## α-WO3 (P4/ncc, #130), (100)-oriented surface, 13.2 Å thin film
r2SCAN results
remark: doubtful: it includes the strain energy of another functional's geometry
surface formation energy: 0.98 J/m2

## Ir4ZnB3 (Amm2, #38)
r2SCAN results
ρ: 15.65 g cm⁻³
E_compound − E_competing phases: 2 meV atom⁻¹
E_coh: 6.34 eV per atom
density of states at the Fermi level: 0.27 per eV per atom

## Lu2IrH2 (I4/mmm)
phonons alone in PBEsol, at 300 K results
300 K mean free path of conduction electrons: 20.9 nm

## WNi2P3 (P-6m2, #187)
r2SCAN results
ΔHf: -0.47 eV per atom

## cubic CdF2
LDA results
GH: 35.92 GPa
Young's modulus E in the Hill approximation: 98.49 GPa
C11: 203.6 GPa
C12: 88.75 GPa
C44: 25.99 GPa
observed: shear modulus 32.62 GPa (fluorite, 295 K, Hill average of single-crystal constants, ultrasonic pulse), C11 184 GPa (fluorite, single crystal, 295 K), C12 66.74 GPa (fluorite, single crystal, 300 K, ultrasonic), C44 21.75 GPa

## NaMgSb (F-43m, #216)
r2SCAN results
V/N: 27.7 Å³ per atom
observed: NaMgSb (P4/nmm): volume 27.57 Å³/atom (diffraction)

## wurtzite BN, (10-10) in-plane biaxial strain of -1.2%
PET-OMat-S (machine-learned potential) results
V/N: 5.8 Å³ per atom
observed: unstrained BN (F-43m): volume 5.91 Å³/atom (diffraction)

## VAl3 (I4/mmm), on the lattice of NbAl3
WC results
calculated energy gap: 0.00 eV